Crystal & Symmetry & Case & measured & Functional & Remark & Result \\
\hline
alpha-SrSi$_{2}$(110) slab & - & top layer a half-occupied layer of Sr, then SrSi$_{2}$ & - & r2SCAN & - & shift of the outer Sr atoms toward the vacuum, relative to the slab midplane -0.32 angstrom \\
CaMn$_{2}$(P$_{2}$O$_{7}$)$_{2}$ & P1, no. 1 & - & - & r²SCAN+U & - & volume 12.7 Å³/atom \\
Ag6Au5Sn & Immm & 119Sn Mössbauer spectrum & - & r2SCAN & - & δ$_{IS}$ (Sn, rel. to CaSnO$_{3}$ or SnO$_{2}$) 2.12 mm/s; Sn quadrupole splitting 0.15 mm/s \\
LiSrLaTeO$_{6}$ & F$\bar{4}$3m, no. 216 & - & - & r2SCAN & - & first-neighbor distance r(Te–O) 1.91 angstrom; first-neighbor distance r(Li–O) 2.03 angstrom; first-neighbor distance r(La–O) 2.78 angstrom; first-neighbor distance r(Sr–O) 2.78 angstrom \\
zinc-blende ZnSe & F-43m & - & shear modulus 29.1 GPa, Young's modulus 67 GPa (polycrystal, standard CVD) & r²SCAN+rVV10 & - & G 30 GPa; Young's modulus E 78 GPa \\
W$_{2}$MoS$_{6}$ & P3m1, no. 156 & free holes & - & r²SCAN+SOC & The undoped crystal's own electrons and holes change the coefficient by 10 μV/K or more up to 10¹⁸ per cm³ at 900 K, and the second set's often at heavier doping and lower temperature too. Those values hang on the gap, and on giving electrons and holes the same relaxation time. r2SCAN usually makes a gap too narrow. HSE06 gives these bands a gap of 1.35 eV & thermopower at 900 K for a doping level of 1e+18 cm⁻³ 499 μV K⁻¹; thermopower at 900 K for a doping level of 1e+19 cm⁻³ 398 μV K⁻¹; thermopower at 900 K for a doping level of 1e+20 cm⁻³ 211 μV K⁻¹; thermopower at 900 K for a doping level of 1e+21 cm⁻³ 89 μV K⁻¹ \\
Y$_{4}$Rh$_{7}$Ge$_{6}$ & Im$\bar{3}$m, no. 229 & - & - & r2SCAN & - & incompressibility 144 GPa \\
La2AgO4 & I4/mmm & - & - & r2SCAN & - & ħω_p 3.39 eV; rms band velocity at the Fermi level 9.25 ×10⁵ m/s; λ × ρ$_{0}$ 39.5 ×10⁻¹⁶ Ω m²; smallest principal plasma frequency 0.05 eV; Drude plasma energy (maximum over directions) 4.15 eV; product of resistivity and electron mean free path along the most favourable axis 26.3 ×10⁻¹⁶ Ω m² \\
ZrSc$_{5}$Ru$_{8}$In$_{2}$ & P2/m, no. 10 & - & - & r2SCAN & - & incompressibility 165 GPa \\
Au2Sb & Cmcm & - & - & r2SCAN & - & second-order elastic constant C$_{11}$ 104 GPa; second-order elastic constant C$_{12}$ 102 GPa; second-order elastic constant C$_{13}$ 88.9 GPa; second-order elastic constant C$_{22}$ 124 GPa; second-order elastic constant C$_{23}$ 90.5 GPa; second-order elastic constant C$_{33}$ 191 GPa \\
film of cubic GaSb (110) on cubic InP (110) & - & - & - & r²SCAN+rVV10 & this method missed its lab check & conduction band offset (GaSb relative to InP) 0.24 eV \\
La$_{3}$MgGaSe$_{7}$ & P6$_{3}$, no. 173 & - & - & HSE06 & - & calculated band gap 2.78 eV \\
KTiI$_{3}$ & P1, no. 1 & - & - & r²SCAN+U+rVV10 shifted to the HSE06 gap & - & calculated absorption onset energy minus bandgap 0.44 eV; direct optical absorption onset E$_{onset}$ at 10 μm⁻¹ 4.24 eV; optical absorption coefficient for vertical transitions at a wavelength of 589 nm 0.00 per μm; ideal solar cell efficiency for a 0.5 μm thick absorber with direct absorption only 7.2 % \\
Sr$_{3}$Co$_{2}$AmO$_{8}$ & P1, no. 1 & - & - & HSE06 & In HSE06's run a moment on Co fell from 1.51 to 0.12 μB. In many like cases that we examined, a state that kept its moment lay lower in HSE06, so this gap may be a higher state's, and far off & calculated minimum vertical gap between the valence and conduction bands 1.90 eV \\
AlH3 & R-3c & - & a = 4.449, c = 11.804 Å (powder) & revTPSS & - & cell length a 4.345 angstrom; cell length c 11.741 angstrom \\
In3Al & R-3m & - & - & r2SCAN & - & calculated band gap 0.00 eV \\
Ag2CuAsS4 & I-4 & holes & - & HSE06+SOC & - & thermopower at 900 K for a doping level of 1e+18 cm⁻³ 764 μV K⁻¹; thermopower at 900 K for a doping level of 1e+19 cm⁻³ 568 μV K⁻¹; thermopower at 900 K for a doping level of 1e+20 cm⁻³ 371 μV K⁻¹; thermopower at 900 K for a doping level of 1e+21 cm⁻³ 183 μV K⁻¹ \\
Sc$_{2}$GaAlN$_{4}$ & Cm, no. 8 & - & - & HSEsol & - & calculated band gap 2.09 eV \\
Pb$_{3}$PO$_{4}$F$_{3}$ & P1, no. 1 & - & - & PBEsol & doubtful & reciprocal of the direction-averaged inverse hole effective mass 2.119 m0 \\
C$_{40}$H$_{32}$N$_{2}$O$_{4}$ & P$\bar{1}$, no. 2 & - & - & r²SCAN+rVV10 & - & formation energy relative to the convex hull 249 meV per atom; cohesive energy E$_{c}$ 5.21 eV/atom; mass density 1.37 g/cm³ \\
Pb$_{3}$(B$_{3}$O$_{7}$)(NO$_{3}$) & Pnma, no. 62 & on the r2SCAN structure & - & DD-RSH-CAM with spin-orbit coupling & - & calculated minimum vertical gap between the valence and conduction bands 5.72 eV \\
FeGa$_{2}$S$_{4}$ & I$\bar{4}$2m, no. 121 & - & - & HSE06 & - & calculated minimum vertical gap between the valence and conduction bands 2.82 eV \\
Sr2RhN2 & I4/mmm & - & - & HSE06 & - & highest Rh on-site moment magnitude within atom-centered spheres 0.49 μ_B \\
BaAsF & Cmcm, no. 63 & - & - & AM05 & doubtful & average DOS within approximately ±0.2 eV of the Fermi level 0.168 states/eV per atom \\